Computed values

NiAs2O6 (space group P-31m)
functional: PBE
shear modulus: 80 GPa
Young's modulus: 203 GPa

Ra3Er4O9 (space group R-3)
functional: HSE06
remark: 4f levels left out
theoretical least direct gap: 4.67 eV

BiCuCa (space group P6_3/mmc, no. 194)
functional: r2SCAN+rVV10
density: 7.10 g/cm³
energy above competing phases: 53 meV/atom
cohesive energy: 3.54 eV/atom
states at Fermi level: 0.03 per eV per atom

RbTa3SnSb4 (space group P6/mmm), (0001) surface
functional: r2SCAN+rVV10
work function: 2.8 eV

NbP (space group I41md), at 12 GPa
functional: PBEsol
theoretical band gap: 0.0 eV
measured: NbP (non-centrosymmetric tetragonal, I41md) at ambient pressure: band gap 0 eV (metallic, no gap)

LuAcO3 (space group I4/mcm)
functional: HSE06
theoretical least direct gap: 4.55 eV
density: 9.83 g/cm³
energy above competing phases: 72 meV/atom

MoBaN2 (space group P4/nmm, no. 129)
functional: r2SCAN
net magnetic moment: 0.3 μB per atom

Sn3KAs3 (space group Pnma, no. 62)
functional: r2SCAN+rVV10
density: 5.08 g/cm³
energy above competing phases: -30 meV/atom
cohesive energy: 3.25 eV/atom

cesium dicyanamide (CsC2N3) (space group P1, no. 1)
functional: PBEsol
formation energy: -0.3 eV per atom

Zr2Si (space group Pnma)
functional: r2SCAN
remark: the magnetic order is undecided
largest atomic moment: 0.19 μB
magnetisation: 0.00 T
size of the spin polarisation at Fermi level: 0.0 %
lead of parallel spins over the best other order: 0.0 meV per magnetic atom

V2Cu3Li3O8 (space group C2/c, no. 15)
functional: r2SCAN
density: 4.10 g/cm³
energy above competing phases: 20 meV/atom
cohesive energy: 4.98 eV/atom

ThSbTe (space group P4/nmm)
functional: r2SCAN+rVV10
share of sunlight that a flat surface absorbs: 55 %
plasmonic quality −ε1/ε2 at 633 nm: 0.00
reflectance at 633 nm: 30 %